[r2SCAN+D3(BJ)-ATM] Pt3CuAl2 in P3m1: density of states within about 0.2 eV of the Fermi level = 0.446 states/eV per atom
[r2SCAN meta-GGA] FeB-type LaSi in Pnma (remark: without LO-TO splitting): highest zone-center phonon = 300 cm⁻¹
[rev-vdW-DF2] Mg3VRh4(10-10) in R-3m, 5.0 Å thick layer: work function = 3.97 eV
[r2SCAN with HSE06 band edges] Ca3SiO in Pnma, O_i center, under the most favorable growth conditions for the defect (remark: further charges may be stable): formation energy with Fermi level in mid gap = 1.84 eV
[r2SCAN meta-GGA] Pr2BiVO8 in I-4m2: bulk modulus = 115 GPa
[r2SCAN+rVV10] Cs4U(SCN)8 in P4/n: volume = 26.3 Å³ per atom
[r2SCAN meta-GGA] Rb2Na5O2Cl3 in I4/mmm: volume = 22.1 Å³ per atom
[r2SCAN meta-GGA] Sc3Cu2Zn7 in R-3m: reflectance (450 nm) = 40 %, reflectance (550 nm) = 43 %, reflectance (633 nm) = 61 %, reflectance (650 nm) = 63 %
[r2SCAN meta-GGA] NbNiRhIr in Pmmm: field gradient Vzz (Nb) = 2.20 ×10²¹ V/m², field gradient's asymmetry (Nb) = 0.71, quadrupole coupling size (Nb) = 17.0 MHz, highest NQR line (Nb) = 2.71 MHz, field gradient Vzz (Ni) = -0.48 ×10²¹ V/m²
[r2SCAN+rVV10] Tl2CdSnTe4 in I-42m: hole mass (in the ab plane) = 0.31 m_e, hole mass (along c) = 1.4 m_e
[r2SCAN meta-GGA] Cu16Zn7TiSn8Se24S8 in P1 (remark: the magnetic order is undecided): magnetic moment = 0.03 μB per atom
[HSE06 hybrid DFT] Cu2CdGeS2Se2 in Fmm2, biaxial ε_∥ = -3.6%, (001) plane: lowest optical phonon at the zone centre (negative if imaginary) = 53.75 cm⁻¹
[r2SCAN+rVV10] C8H11NO7 in P-1: bulk modulus = 25 GPa
[r2SCAN meta-GGA] Ba12PtAu6 in R-3: bulk modulus = 21 GPa
[r2SCAN meta-GGA] Sr2Cu(HSeO3)2(SeO3)2 in P-1, at 300 kelvin: lattice thermal conductivity = 2.0 W/(m K), isotopically pure lattice thermal conductivity = 2.0 W/(m K), lattice thermal conductivity in 100 nm grains = 1.5 W/(m K), lattice thermal diffusivity = 0.94 mm²/s, isochoric heat capacity = 2.10 MJ/(m³ K)
[r2SCAN+rVV10] Ca3MgN2 in C2/m: electrons per atom (filled shells, N 2p) = 4.9, band centre from the Fermi level (filled shells, N 2p) = -2.38 eV
[r2SCAN meta-GGA] ThVB4 in Cmmm: elastic constant (C11) = 442 GPa, elastic constant (C12) = 77.3 GPa, elastic constant (C13) = 120 GPa, elastic constant (C22) = 457 GPa, elastic constant (C23) = 112 GPa, elastic constant (C33) = 377 GPa
[r2SCAN+rVV10] FrLaTe4 in P4/nbm: volume = 40.0 Å³ per atom
[HSE06+D3(BJ)] VS2 in R-3m, +1.6% biaxial strain in the (0001) plane, other dimensions held (remark: without LO-TO splitting): highest zone-center phonon = 459 cm⁻¹; vs experiment: unstrained VS2 (P-3m1): highest zone-centre phonon = 390 cm⁻¹ (powder, 5 K, far-infrared absorption in a CsI pellet)
[r2SCAN meta-GGA] In2PAs in P3m1, -2.4% biaxial strain in the (0001) plane: volume = 26.2 Å³ per atom
[r2SCAN+rVV10] cubic antiperovskite Ca3AsN: shear modulus = 58 GPa, Young's modulus = 136 GPa
[r2SCAN+rVV10 with HSE06 band edges] α-PbO in P4/nmm, Bi_Pb center (remark: further charges may be stable): transition level above valence band (+1/0) = 1.87 eV, transition level below conduction band (+1/0) = 0.02 eV
[r2SCAN+rVV10 shifted to the HSE06 gap] Ba6Te5Se in C2/m: computed onset above band gap = 0.36 eV, onset of direct absorption at 10 per μm = 2.91 eV, direct absorption at 589 nm = 0.00 per μm, efficiency of an ideal solar cell 0.5 μm thick by direct absorption = 7.5 %
[r2SCAN+rVV10] BiIn2Te4(110) in P4/nnc, a half-occupied layer of Bi termination above Te, from the bulk band edges: surface ionization energy = 5.05 eV
[r2SCAN meta-GGA] Sc5Pt3 in P4/ncc: nearest neighbours (Sc–Pt) = 2.73 Å
[r2SCAN meta-GGA] PdZnAl4 in I41/amd: reflectance (450 nm) = 61 %, reflectance (550 nm) = 42 %, reflectance (633 nm) = 39 %, reflectance (650 nm) = 42 %
[r2SCAN meta-GGA] Zr6CCl14 in Cmce: bulk over shear modulus = 1.45, longitudinal sound speed = 3.73 km/s, transverse sound speed = 2.23 km/s, mean sound speed = 2.47 km/s, Debye temperature = 252 K, minimum lattice thermal conductivity = 0.53 W/(m K)
[Boltzmann equation in the hybrid HSE06+D3] GdSbTe3 in R3m (remark: without scattering by spins): ratio of the best direction's lattice thermal conductivity to the worst's at 300 K by the Boltzmann equation in HSE06 = 1.60, lattice thermal conductivity in its worst direction at 300 K by the Boltzmann equation in HSE06 = 2.11 W/(m K), mean lattice thermal conductivity in HSE06 at 300 K = 2.96 W/(m K)
[r2SCAN meta-GGA] Li3La3InSi2 in P-62m: formation energy = -0.59 eV per atom
[r2SCAN meta-GGA] La2Pd4GaAs3 in P-4m2: electrons per atom (filled shells, Ga 4s) = 1.3, band centre from the Fermi level (filled shells, Ga 4s) = -6.43 eV, electrons per atom (filled shells, Ga 4p) = 2.0, band centre from the Fermi level (filled shells, Ga 4p) = -3.09 eV, electrons per atom (filled shells, As 4s) = 1.6, band centre from the Fermi level (filled shells, As 4s) = -11.60 eV
[r2SCAN meta-GGA] LaAu2InAl in P4/nmm: computed band gap = 0.00 eV
[r2SCAN+U] Ba16Mn7TiO32 in C2/m (remark: the magnetic order is undecided): largest atomic moment = 2.63 μB, magnetisation = 0.04 T, lead of parallel spins over the best other order = -26 meV per magnetic atom